Simulation summary

crystal; symmetry; system; functional; remark; result; observed
ScHfZr6; Amm2; -; r2SCAN meta-GGA; -; "electronic density of states N(E_F) with SO coupling 0.65 per eV per atom; cohesive energy with SOC 5.45 eV/atom"; -
Na₄WO₅; P-1, triclinic; -; r2SCAN meta-GGA; -; B_0 70 GPa; -
(110)-oriented ε-dititanium nitride surface; P4₂/mnm, tetragonal; -; r2SCAN meta-GGA; -; workfunction 3.60 eV; -
ScInZnSe₃; Cmcm, orthorhombic; -; rev-vdW-DF2; -; atomic volume 24.3 A^3/atom; -
Na₂Mg₃Mo₄O₁₆; P1, triclinic; -; r²SCAN, without spin-orbit coupling, averaged at 300 K, over all directions; or more; direction-averaged hole mass 50.00 m0; -
C₁₁H₁₁N₃O₆S; Cc, monoclinic; -; r²SCAN+rVV10; -; "number of electrons in occupied 2p states per C atom 2.7; occupied C 2p band center relative to the valence band maximum -5.08 eV; number of electrons in occupied 1s states per H atom 0.6; occupied H 1s band center relative to the valence band maximum -6.61 eV; number of electrons in occupied 2p states per O atom 4.7; occupied O 2p band center relative to the valence band maximum -3.73 eV"; -
SrCrHO₂; P4/mmm, tetragonal; -; r2SCAN meta-GGA; -; "density 5.23 g/cm³; formation energy with respect to competing phases -53 meV atom⁻¹; cohesion energy 4.80 eV/atom"; -
NaScIn₂Cl₆; R3, rhombohedral; -; DFT (PBEsol); doubtful; hole effective mass m_h* harmonically averaged over directions 1.427 m0; -
ordered Sr₀.₅Ca₀.₅Ga₂; Imm2, orthorhombic; -; r2SCAN meta-GGA; -; "number of electrons in occupied 4s states per Ga atom 1.2; gallium 4s band centre (filled states only, Fermi level at zero) -6.77 eV; number of electrons in occupied 4p states per Ga atom 2.5; gallium 4p band centre (filled states only, Fermi level at zero) -2.95 eV"; -
chromium dichloride; Pnnm, orthorhombic; at 300 K; r²SCAN+U; -; "median group velocity v_g of the heat carriers in the most thermally resistive direction 1.3 km/s; median τ_ph (heat carriers, lowest-κ direction) 5.6 ps"; -
chalcopyrite magnesium silicon diphosphide; -; +0.5% uniaxial strain along [100]; DFT (PBEsol); -; atomic volume 20.7 A^3/atom; unstrained MgSiP2 (I-42d): volume 20.65 Å³/atom (diffraction)
K₅Ti₃F₁₄; P4/mnc, tetragonal; -; r²SCAN+U; -; in-plane (ab) hole effective mass 42 m0; -
Hg₂Mo₅O₁₆; P2/c, monoclinic; -; r²SCAN shifted to the HSE06 gap; -; "RI (long-wavelength limit) 2.26; high-frequency relative permittivity 5.12; 589 nm refractive index 2.38; static electronic birefringence 0.188; birefringence at 589 nm 0.253; Abbe number 14"; -
LiTlCaO₃; P2₁/m, monoclinic; -; HSE06 hybrid DFT; -; computed band-gap energy 2.36 eV; -
BaFe2I8; C2/m; -; r²SCAN+U+rVV10; -; "d_NN(Fe–I) 2.54 Å; d_NN(Ba–I) 3.43 Å"; -
Ba₃In₂As₄; C2/c, monoclinic; -; r²SCAN and r²SCAN+rVV10; -; "high-frequency relative permittivity 9.40; ε_ion 9.27; refractive index 3.07; birefringence Δn 0.239; normal-incidence reflectivity from ε_∞ 0.258; optical polarizability 50.7 Å³ per formula unit"; -
ordered Mg₀.₅Cd₀.₅O; P4/nmm, tetragonal; -; DFT (PBEsol); -; B_0 147 GPa; -
GaAmTeO₆; P-31c, trigonal; -; HSE06 hybrid DFT; -; computed smallest valence-to-conduction band separation at the same k-point 3.27 eV; -
Ag₃SbSe₂S₂; C2, monoclinic; -; HSE06 with spin–orbit coupling; -; "thermoelectric power of the undoped crystal at 600 K with density-of-states scattering -856 uV/K; thermoelectric power of the undoped crystal at 900 K with density-of-states scattering -592 uV/K"; -
alpha-quartz silicon(IV) oxide; P3₂21, trigonal; vacancy–arsenic complex (Va_O–As_Si); HSE06 hybrid DFT; "the host may rearrange around As_Si–v_O(+2); As_Si–v_O(+2) may not be converged"; pairing energy (energy cost of separating the pair) for E_F at the VBM -1.67 eV; -
Na2NbF7; C2/c; -; r2SCAN meta-GGA; -; "size of the Nb NMR quadrupolar coupling C_Q 45.4 MHz; maximum niobium nuclear quadrupole resonance (NQR) frequency 7.06 MHz"; -
SrSnO₃(001) covered by SrHfO₃(001), fit 2; -; -; r²SCAN+rVV10; -; "ideal work of separation 3.33 J/m2; shortest film–substrate distance 2.05 Å; interfacial dipole shift -0.169 eV"; -
8H-Ba₂CrTaO₆; -; -; r²SCAN+U; -; m_e* 1.40 m0; -
Ti4IrAl; C2/m; -; r2SCAN meta-GGA; -; "electronic density of states N(E_F) with SO coupling 0.65 per eV per atom; cohesive energy with SOC 5.28 eV/atom"; -